First-principles data

HSE06 with spin–orbit coupling predicts that holes in chalcopyrite AgInSe2 [I-42d] has a (PF/τ)_max (300 K, abs(S) ≥ 100 μV/K) of 6.0 ×10¹⁰ W/(m K² s) and a (PF/τ)_max (600 K, abs(S) ≥ 100 μV/K) of 25 ×10¹⁰ W/(m K² s).

r²SCAN gives Eu$_3$GeO$_5$ [No. 36] a shortest Ge–O bond length of 1.73 Å and a shortest Eu–O bond length of 2.44 Å.

r²SCAN predicts that BaAl$_2$Sb$_2$O$_7$ [No. 155] has a conduction-band Fröhlich electron–phonon coupling constant of 4.03, an electron-polaron binding energy E$_b$ of 174 meV, a hole Fröhlich coupling constant of 5.20, a hole polaron binding energy of 233 meV and an effective LO phonon energy ħω_LO of 41 meV.

r2SCAN with spin–orbit coupling gives AgCuIn$_2$S$_4$ [No. 121] (remark: The undoped crystal's own electrons and holes change the coefficient by 10 μV/K or more up to 10¹⁹ per cm³ at 600 K and up to 10²⁰ at 900 K, and the second set's often at heavier doping and lower temperature too. Those values, of which some even have their sign reversed, hang on the gap, and on giving electrons and holes the same relaxation time. r2SCAN usually makes a gap too narrow. HSE06 gives these bands a gap of 1.09 eV) a thermoelectric power of the undoped crystal parallel to the a axis at 300 K of -387 μV K⁻¹, a thermoelectric power of the undoped crystal parallel to the a axis at 600 K of -187 μV K⁻¹, a thermoelectric power of the undoped crystal parallel to the a axis at 900 K of -128 μV K⁻¹, an undoped c-axis Seebeck coefficient at 300 K of -407 μV K⁻¹, an undoped c-axis Seebeck coefficient at 600 K of -198 μV K⁻¹ and an undoped c-axis Seebeck coefficient at 900 K of -141 μV K⁻¹.

r2SCAN shifted to the HSE06 gap predicts that Na$_2$YScO$_4$ [No. 10] has a long-wavelength limit of the optical refractive index n$_∞$ of 1.82, a high-frequency dielectric constant ε$_∞$ of 3.31, an index of refraction n for 589 nm light of 1.85, a Δn (long-wavelength limit) of 0.096, a birefringence at 589 nm of 0.103 and a V$_d$ of 41.

r2SCAN+rVV10 predicts that a-C-Si-H (31 at.% Si and 29 at.% H, balance C, mass density 1.736 g cm⁻³) (remark: a learned potential made the glass) has an E-modulus of 84.701 GPa, a mean bond length of 1.883 Å, a formation energy E$_f$ of 0.096 eV/atom and a hydrostatic stress (compression positive) of -2.336 GPa.

DD-RSH-CAM gives a chromium interstitial ($\mathrm{Cr_{i}}$) in ceria (CeO$_2$) [No. 225] a ZPL position for electron capture by a center of charge +4 of 3.59 eV, a relaxation energy for electron capture in charge state +4 of 1.29 eV, an average phonon energy for electron capture in charge state +4 of 70 meV, a S (Huang–Rhys, lower bound) for e⁻ capture at q = +4 of 18.4, a classical electron capture barrier for charge state +4 of 1.03 eV and a PL peak position for radiative electron capture by the +4 charge state of 2.30 eV.

r²SCAN predicts that IrAu$_2$Zn$_8$ [No. 71] (remark: metallic, and in good metals electrons carry most of the heat) has a bulk/shear modulus ratio of 4.43, a longitudinal acoustic velocity of 3.81 km s⁻¹, a shear wave velocity of 1.59 km s⁻¹, a Debye sound velocity v$_D$ of 1.79 km s⁻¹, a Θ$_D$ of 216 K and a minimum lattice thermal conductivity of 0.63 W m-1 K-1.

HSE06 gives ordered Ta$_{1.75}$Nb$_{0.25}$N [No. 156] a density of states N(E) averaged over approximately E$_F$ ± 0.4 eV of 0.335 states/eV per atom.

r²SCAN gives protoenstatite (MgSiO$_3$) a high-frequency dielectric constant ε$_∞$ of 2.68, a frequency of the lowest-lying optical mode of 78 cm^-1, a frequency of the highest optical mode at the Γ point (LO–TO splitting included) of 1158 cm^-1 and a polar coupling factor 1/ε(∞) − 1/ε(0) of 0.222. In experiments on MgSiO3 (Pbca), the electronic permittivity is 2.76 (along a, 60 K, polarised infrared reflectance).

r²SCAN gives RbAu(SeO$_4$)$_2$ [No. 12] (T = 300 K) a lattice thermal conductivity including grain-boundary scattering (100 nm grains) of 1.1 W m-1 K-1 and a C$_V$ per unit volume of 1.96 MJ/(m³ K).

at 0 K, PBEsol predicts that ordered ZnHf$_{0.5}$Ti$_{0.5}$N$_2$ [No. 7] has a largest clamped electro-optic coefficient of 20.74 pm/V, a maximum n³r (clamped) of 663.9 pm/V and a max. n³r^S/ε (ε parallel to the field) of 11.03 pm/V.

r²SCAN gives Au$_2$GaSi$_2$ [No. 11] a magnetic moment per atom of 0.00 Bohr magnetons per atom.

r2SCAN+rVV10 predicts that C12H24Al2F12N24Zn3 [R-3] has a mean net atomic charge of Zn from Bader analysis of 1.37 e, a mean net atomic charge of Al from Bader analysis of 2.63 e, a mean net atomic charge of C from Bader analysis of 1.39 e, a mean net atomic charge of N from Bader analysis of -1.09 e, a mean net atomic charge of H from Bader analysis of 0.43 e and a mean net atomic charge of F from Bader analysis of -0.86 e.

HSE06 predicts that BaSrCaTcO$_6$ [No. 82] (remark: doubtful: it includes the strain energy of another functional's geometry) has a ΔH$_{mix}$ relative to Ba$_2$CaTcO$_6$ (I4/m) and Sr$_2$CaTcO$_6$ (I4/m) of 8.606 meV atom⁻¹.

r²SCAN gives Ag$_3$Se$_2$ [No. 113] a bulk modulus of 58.8 GPa.

MACE-MPA-0 (machine-learned potential) gives Ru$_3$Zn [No. 44] (remark: without LO-TO splitting) a highest Γ-point phonon frequency of 197 cm^-1.

r2SCAN+rVV10 gives YTeSe [No. 71] a calculated band gap with SOC of 0.00 eV.

r2SCAN+rVV10 with HSE06 band edges predicts that a vacancy on the barium sublattice ($\mathrm{V_{Ba}}$) in ordered BaSe$_{0.25}$S$_{0.75}$ [No. 65] (4j site at (0, 0.25, 0.5)) (remark: further charges may be stable) has a trap level E$_t$ − E$_v$ (2+/-) of 0.76 eV, a trap depth E$_c$ − E$_t$ (2+/-) of 2.23 eV, a trap level E$_t$ − E$_v$ (-/2-) of 1.07 eV and a trap depth E$_c$ − E$_t$ (-/2-) of 1.93 eV.

r2SCAN+rVV10 gives ordered CaTe$_{0.8}$Se$_{0.2}$ [No. 71] (T = 300 K) a frequency at 50% cumulative lattice thermal conductivity for 100 nm grains of 65 cm^-1 and a frequency at 90% cumulative lattice thermal conductivity for 100 nm grains of 99 cm^-1.

r²SCAN predicts that Y$_2$RhZn [No. 123] has an unscreened Drude ħω_p of 5.28 eV, a minimum principal-axis bare plasma energy ħω_p,min of 4.75 eV, a lowest-energy plasmon of 12.19 eV, a −Re(ε)/Im(ε) at a wavelength of 633 nm of 0.26, a fraction of incident sunlight absorbed by an opaque specimen of 42 % and a T$_{vis}$ of a 10 nm film of 39 %.

r²SCAN gives SrMnN2 [Cmce] a Mn 3d orbital occupancy per atom of 5.2, a Mn 3d-band center vs. VBM (occupied states) of -3.72 eV, a N 2p orbital occupancy per atom of 4.3 and a N 2p-band center vs. VBM (occupied states) of -4.10 eV.

r²SCAN predicts that ZrVC$_2$ [No. 194] has an E$_{form}$ of -0.69 eV/atom.

r²SCAN predicts that Al$_9$Si$_2$O$_{16}$(BO$_3$) [No. 8] has a phonon frequency ω of the mode with the highest Raman intensity of 386 cm^-1, an area % of the strongest Raman peak of 6, a scattering efficiency of the strongest Raman line of 1.7 ×10⁻⁹ per cm per sr, a Raman efficiency (total) of 28 ×10⁻⁹ per cm per sr and an average electronic dielectric constant of 2.68.